Computed values

rock salt ScN | LAK | lattice parameter a 4.528 Å [expt.: a = 4.501 Å (rock-salt, relaxed)]
NiLa in No. 63 | vdW-DF3-opt2 | lattice parameter a 3.814 Å | lattice parameter b 10.724 Å | cell parameter along the c axis 4.345 Å [expt.: a = 3.907, b = 10.81, c = 4.396 Å (on the paper's own axes)]
Ba3InSe4Br in Fmmm, Cl substituting for Se, 1 in 16 | HSE06 | lattice parameter a 12.45 Å | lattice parameter b 12.38 Å | cell parameter along the c axis 15.16 Å | avg. dopant–NN distance 2.926 Å | relative change in mean atomic volume 1.606 %
AlB2-type UB2 | revTPSS | lattice parameter a 3.060 Å | cell parameter along the c axis 3.970 Å [expt.: a = 3.136, c = 3.988 Å (AlB2 type)]
Al7Co2Mn6Ge in No. 107, dopant pair: middle | r2SCAN | lattice parameter a 5.474 Å | cell parameter along the c axis 27.64 Å | shortest Ge–Ge distance 3.642 Å
Ca3Al2As4 in C2/c | r2SCAN | lattice parameter a 12.98 Å | lattice parameter b 10.11 Å | cell parameter along the c axis 6.638 Å | theoretical density 3.614 g/cm^3 | average distance from each atom to its closest neighbor 2.607 Å | conventional unit-cell parameter β 90.79 degrees [expt.: density 3.71 g/cm³ (X-ray density, X-ray diffraction)]
NiTi2 in No. 140 | r2SCAN | lattice parameter a 5.998 Å | cell parameter along the c axis 4.902 Å | theoretical density 5.817 g/cm^3 | average distance from each atom to its closest neighbor 2.526 Å | minimum distance between any two atoms 2.451 Å
BaAuGe in P-6m2 | PBEsol | lattice parameter a 4.423 Å | cell parameter along the c axis 4.829 Å | theoretical density 8.260 g/cm^3 | average distance from each atom to its closest neighbor 2.874 Å
tetragonal NbYO4 in No. 88 | HSE06 | lattice parameter a 5.185 Å | cell parameter along the c axis 10.97 Å | theoretical density 5.536 g/cm^3 | average distance from each atom to its closest neighbor 1.940 Å | min. NN distance for Nb 1.861 Å [expt.: a = 5.16, c = 10.89 Å (fergusonite-(Y), scheelite type), density 5.7 g/cm³ (fergusonite, tetragonal, natural mineral)]
IrB2 in Pmmn | r2SCAN | lattice parameter a 3.147 Å | lattice parameter b 4.523 Å | cell parameter along the c axis 4.015 Å | theoretical density 12.43 g/cm^3 | average distance from each atom to its closest neighbor 1.921 Å
IrSn4 in Ccce | r2SCAN | lattice parameter a 6.346 Å | lattice parameter b 11.60 Å | cell parameter along the c axis 6.300 Å | theoretical density 9.554 g/cm^3 | average distance from each atom to its closest neighbor 2.758 Å | minimum distance between any two atoms 2.758 Å
MgGeP2 in No. 43 | r2SCAN | lattice parameter a 8.141 Å | lattice parameter b 8.141 Å | cell parameter along the c axis 10.62 Å | theoretical density 3.000 g/cm^3 | average distance from each atom to its closest neighbor 2.382 Å [expt.: MgGeP2 (sphalerite, F-43m): density 2.92 g/cm³ (298 K, X-ray)]
NaAsS2 in No. 14 | MS2 | lattice parameter a 5.852 Å | lattice parameter b 11.518 Å | cell parameter along the c axis 5.560 Å | unit-cell angle β 90.55 degrees
ordered Hf0.75Ti0.25O2 in No. 12, biaxially strained by -2.4% in the (001) plane | r2SCAN | lattice parameter a 9.298 Å | lattice parameter b 6.167 Å | cell parameter along the c axis 4.924 Å | theoretical density 8.367 g/cm^3 | average distance from each atom to its closest neighbor 2.001 Å | shortest bond length from O to its first coordination sphere 1.956 Å
InZn2Zr3 in No. 123 | r2SCAN | lattice parameter a 3.080 Å | cell parameter along the c axis 12.34 Å | theoretical density 7.369 g/cm^3 | average distance from each atom to its closest neighbor 2.920 Å | average distance from In to its 12 nearest neighbors 3.158 Å
In2Li2GeSe6 in No. 9 | PBE | lattice parameter a 12.971 Å | lattice parameter b 7.616 Å | cell parameter along the c axis 12.906 Å | unit-cell angle β 109.87 degrees [expt.: a = 12.723, b = 7.453, c = 12.67 Å (single crystal, 296 K, single-crystal diffraction, on the paper's own axes)]